Experimental results

Q: What cell volume has been measured for Cs2PbN2Cl2O6 (I41/amd, Z = 4, 298 K, diffraction)?
A: 1067 Å³.

Q: What cell volume has been measured for RbCdCl3 (Pnma, 20 atoms per cell, diffraction)?
A: 539.4 Å³.

Q: What cell volume has been measured for Ru2MnSn (L21, Fm-3m, 16 atoms per cell, 298 K)?
A: 240.3 Å³.

Q: What cell volume has been measured for SbTeI (C2/m, 12 atoms per cell, diffraction)?
A: 415.5 Å³.